First-principles data

According to r²SCAN+rVV10, antimony pentafluoride (SbF$_{5}$) [C2/c, monoclinic] has a Sb–F nearest-neighbor distance of 1.85 Å.
According to HSE06 hybrid DFT, ZrSeS [P3m1, trigonal] has a computed bandgap energy of 1.35 eV. When ZrSeS (alloy, P-3m1) is measured, the band gap is 1.32 eV (optical absorption).
According to r2SCAN meta-GGA, the dysprosium copper sulfide DyCuS$_{2}$ [Pnma, orthorhombic] (absolute temperature 300 K) has a phononic part of the thermal conductivity for heat flow along the crystallographic a axis of 2.0 W m-1 K-1, a κ$_{lat}$ (b axis) of 2.5 W m-1 K-1 and a lattice thermal conductivity κ$_{l}$ in the c direction of 1.8 W m-1 K-1.
At the r2SCAN meta-GGA level, the rhenium iridium silicide ReIrSi$_{3}$ [Pbcn, orthorhombic] shows a computed bandgap energy of 0.67 eV.
At the r²SCAN with HSE06 band edges level, a F$_{\mathrm{O}}$ center in RbZn(HSeO$_{3}$)$_{2}$Cl [P2/c, monoclinic] (Wyckoff position 4g (0.03, 0.22, 0.93), chemical potential limit giving the lowest defect formation energy) shows a formation energy with the Fermi level at midgap of 1.19 eV.
According to r²SCAN shifted to the HSE06 gap, paratellurite (tellurium dioxide) has a refractive index in the long-wavelength limit of 2.20, an electronic contribution to the dielectric constant of 4.86, a n at 589 nm of 2.29, an optical anisotropy Δn in the long-wavelength limit of 0.116, a 589 nm birefringence of 0.126 and an Abbe's number of 20. Measurements on it find a refractive index of 2.26 (at 633 nm), an electronic permittivity of 5.38 (alpha, tetragonal paratellurite, single crystal, along c, 300 K, FT-IR reflectance) and a size of the birefringence of 0.16 (paratellurite, single crystal, at 589 nm).
At the r2SCAN meta-GGA level, the Ti-Pd-Cu compound Ti$_{4}$Pd$_{3}$Cu$_{4}$ [Immm, orthorhombic] shows a titanium 3d occupation number per atom of 2.9, a DOS-weighted average of E − E$_{F}$ over occupied Ti 3d states of -2.02 eV, a palladium 4d occupation number per atom of 9.2, a DOS-weighted average of E − E$_{F}$ over occupied Pd 4d states of -3.90 eV, a copper 3d occupation number per atom of 9.7 and a DOS-weighted average of E − E$_{F}$ over occupied Cu 3d states of -3.38 eV.
At the r²SCAN+rVV10 with HSE06 band edges level, a P$_{\mathrm{S}}$ center in BaTeS$_{3}$ [Pnma, orthorhombic] (8d site (0.12, 0.51, 0.84), growth conditions most favorable to the defect) shows a defect formation energy at the valence band maximum (q = +3) of 0.60 eV, a defect formation energy at the valence band maximum (q = +2) of 1.43 eV, a defect formation energy at the valence band maximum (q = +1) of 2.43 eV, a defect formation energy at the valence band maximum (q = 0) of 3.47 eV and a defect formation energy at the valence band maximum (q = -1) of 4.89 eV.
According to HSE06 hybrid DFT, the zirconium silver arsenide Zr$_{2}$AgAs$_{4}$ [P$\bar{4}$m2, tetragonal] (remark: without LO-TO splitting) has a highest phonon wavenumber at q = 0 (without LO–TO splitting) of 234 cm^-1.
According to DFT (PBEsol), Hf$_{2}$CSb [P6$_{3}$/mmc, hexagonal] has an E$_{f}$ of -0.82 eV/atom.
At the PBEsol+DMFT level, CoAg2CuIn2 [P3m1] shows a highest long-lived on-site d-electron moment in the paramagnetic (PM) phase of 1.264 Bohr magnetons, a highest instantaneous on-site magnetic moment of the d electrons of 1.683 Bohr magnetons and a mass enhancement factor of 3.582.
According to r²SCAN+rVV10, the Ca-Bi compound CaBi [C2/m, monoclinic] has a modulus of the bismuth nuclear quadrupole coupling e²Qq/h of 966 MHz and a max. NQR freq. (Bi) of 161 MHz.
At the r²SCAN with spin–orbit coupling level, electrons in Sb2TeS2 [R-3m] (remark: The undoped crystal's own electrons and holes change the coefficient by 10 μV/K or more up to 10¹⁹ per cm³ at 900 K, and the second set's often at heavier doping and lower temperature too. Those values hang on the gap, and on giving electrons and holes the same relaxation time. r2SCAN usually makes a gap too narrow. HSE06 gives these bands a gap of 1.08 eV) shows a peak relaxation-time-normalized power factor at 300 K of 14 ×10¹⁰ W/(m K² s), a peak relaxation-time-normalized power factor at 600 K of 39 ×10¹⁰ W/(m K² s) and a peak relaxation-time-normalized power factor at 900 K of 70 ×10¹⁰ W/(m K² s).
According to PBEsol+DMFT, Mn$_{2}$Zr$_{2}$CSn$_{2}$ [I4/mmm, tetragonal] (at the lattice parameters of Mn$_{2}$Zr$_{2}$CGe$_{2}$) has a highest long-lived on-site d-electron moment in the paramagnetic (PM) phase of 0.951 Bohr magnetons, a highest instantaneous on-site magnetic moment of the d electrons of 2.077 Bohr magnetons and a mass enhancement factor of 2.290.
At the r2SCAN meta-GGA level, the thulium yttrium silver selenide TmYAg$_{2}$Se$_{4}$ [Cmm2, orthorhombic] shows an Ag–Se nearest-neighbor distance of 2.70 Å, a Tm–Se nearest-neighbor distance of 2.82 Å and an Y–Se nearest-neighbor distance of 2.86 Å.
At the HSE06 hybrid DFT level, SrZn(SO$_{4}$)$_{2}$ [R$\bar{3}$, rhombohedral] shows a computed minimum vertical gap between the valence and conduction bands of 7.62 eV and a computed band gap in the presence of spin-orbit coupling of 7.40 eV.
According to r²SCAN+rVV10, simmonsite Na$_{2}$LiAlF$_{6}$ has a total magnetic moment per atom of 0.00 μB per atom.
According to r2SCAN meta-GGA, the tantalum selenide Ta$_{2}$Se [C2/m, monoclinic] has an E$_{f}$ of -0.48 eV/atom.
At the r²SCAN with spin–orbit coupling level, CuMg$_{2}$(PO$_{4}$)$_{2}$ [P$\bar{1}$, triclinic] shows a spin-only magnetisation of 0.08 T.
According to r²SCAN with HSE06's shift, amorphous Ge19Si8Te66Se7 (remark: a learned potential made the glass; this method failed a lab check: Tauc gap, between like materials) has a computed E$_{Tauc}$ of 0.672 eV.
At the r²SCAN with spin–orbit coupling level, electrons in Ba$_{2}$YGeS$_{5}$ [Cmc2$_{1}$, orthorhombic] (remark: The undoped crystal's own electrons and holes change the coefficient by 10 μV/K or more up to 10²⁰ per cm³ at 300 K, up to 10²¹ at 600 K and up to 10²¹ at 900 K, and the second set's often at heavier doping and lower temperature too. Those values, of which some even have their sign reversed, hang on the overlap, and on giving electrons and holes the same relaxation time. r2SCAN can close a real gap. HSE06 gives these bands no gap) shows a Seebeck coefficient at 300 K and a carrier concentration of 1e+18 cm⁻³ of 1 μV/K, a Seebeck coefficient at 300 K and a carrier concentration of 1e+19 cm⁻³ of 1 μV/K, a Seebeck coefficient at 300 K and a carrier concentration of 1e+20 cm⁻³ of 1 μV/K and a Seebeck coefficient at 300 K and a carrier concentration of 1e+21 cm⁻³ of 1 μV/K.
At the PBE0 level, Rb$_{2}$Cu$_{2}$STe [Amm2, orthorhombic] shows a computed E$_{g}$ (direct) of 3.292 eV.
At the r2SCAN meta-GGA level, the 3C-SiC(110)–YPt$_{2}$ interface shows an interface energy per unit area of 1.70 J m⁻².
According to r2SCAN meta-GGA, Dy$_{3}$CuGeS$_{7}$ [P6$_{3}$, hexagonal] has an avg. Bader vol. (Dy) of 15.6 Å^3, an avg. Bader vol. (Cu) of 12.8 Å^3, an avg. Bader vol. (Ge) of 11.7 Å^3 and an avg. Bader vol. (S) of 24.6 Å^3.